Compound  Space group  System  Method  Remark  Result  experiment
cubic perovskite SrNbO3  -  -  r2SCAN  -  formation enthalpy -3.1 eV per atom  -
Li3AlF6  R3  -  BEEF-vdW  -  ρ 2.71 g/cc  -
Sr2AuBi  Fm-3m  -  HSE06  -  calculated VBM–CBM gap 0.7 eV  -
Zn4SeS3  P-43m  -  PET-OMAD-S (machine-learned potential)  -  compression modulus 72 GPa  -
Na3ScIn2S6  C2/m  -  PBEsol  doubtful  orientationally averaged effective hole mass (harmonic average) 1.064 m_e  -
InGaAlP3  P3m1  -  PBE  doubtful  static k value 13  -
KIrSe2  R-3m  temperature: 300  Boltzmann equation in r2SCAN  -  mean κ_lat at T = 300 K obtained by solving the phonon Boltzmann equation with r2SCAN force constants 6.48 W/m-K; lowest directional κL at 300 K (r2SCAN) 2.26 W/m-K; lattice thermal conductivity anisotropy κ_max/κ_min at 300 K (r2SCAN) 3.8; mean phonon Γ/ω (r2SCAN, 300 K) 1.0 %; off-diagonal share of the lattice thermal conductivity at 300 K from r2SCAN Boltzmann transport 1 %  -
Mg4S3Br2  P-3m1  -  r2SCAN+rVV10  -  ρ 3.22 g/cc; E_hull (compound itself excluded from the hull) 6 meV per atom; atomization energy per atom 3.86 eV per atom  -
Li8SnO6  R-3  -  HSE06  -  calculated Eg (direct) 5.96 eV  -
zinc-blende CdTe  F-43m  -  LDA  -  volume per atom 33 A^3/atom  volume = 34.01 Å³/atom (diffraction)
LiClO4  Cmcm  -  rev-vdW-DF2  -  ρ 2.56 g/cc  LiClO4 (Pnma): density = 2.43 g/cm³ (298 K)
Li2PdAs  F-43m  -  r2SCAN with the coupling to phonons  -  γ (r2SCAN) 5.67 mJ/(mol K²)  -
Cu3VO4  Pmn21  -  r2SCAN  -  ρ 5.72 g/cc; E_hull (compound itself excluded from the hull) 25 meV per atom; atomization energy per atom 4.83 eV per atom  -
orthorhombic GeS  -  -  r2SCAN  -  ρ 3.93 g/cc; atomization energy per atom 3.67 eV per atom  density = 4.24 g/cm³ (single crystal, 298 K), cohesive energy = 715 kJ/mol (heats of formation)
V5Al  P-3m1  -  r2SCAN  -  formation enthalpy -0.2 eV per atom  -
YOsSi  P-62m  -  r2SCAN  -  ρ 9.71 g/cc; E_hull (compound itself excluded from the hull) 96 meV per atom; atomization energy per atom 6.28 eV per atom; D(EF) 0.29 per eV per atom  -
layered perovskite Sr2MoO4  I4/mmm  j: 0.26, double counting: following, kelvin: 600  PBEsol+DMFT at 600 K with J = 0.26 eV  -  magnetic-ion PDOS normalized to the total DOS at the poorer DMFT gap edge (0 when the gap is absent or determined by a wide band) 0.0 %  -
GeSi11  P3m1  -  PBEsol  -  a 3.844 Å; cell length c 19.06 Å  -
Fe2AlS4  Fd-3m  -  r2SCAN  -  ρ 3.48 g/cc; E_hull (compound itself excluded from the hull) 64 meV per atom; atomization energy per atom 4.27 eV per atom; D(EF) 0.66 per eV per atom  -
ZnNi(CN)4  P42/mcm  -  HSE06  -  calculated VBM–CBM gap 5.3 eV  -
rock-salt CsH  -  -  HSE06@PBE  -  calculated smallest direct gap 3.171 eV  band gap = 4.4 eV (at zero pressure)
MoFePt2Sn2  R3m  substitutional Au on the Pt site (next to 3 Fe, 1 Mo and 4 Sn), site fraction 1/8  PBE  -  net μ_spin per cell 18.37 μ_B; maximum spin magnetic moment on a single atom 3.216 μ_B  -
ScInN2  P-4m2  +1.2% strain applied along the [001] axis  r2SCANh  -  calculated VBM–CBM gap 2.3 eV  -
half-Heusler MgAgAs  -  -  PBEsol  -  volume per atom 20 A^3/atom  volume = 20.25 Å³/atom (diffraction)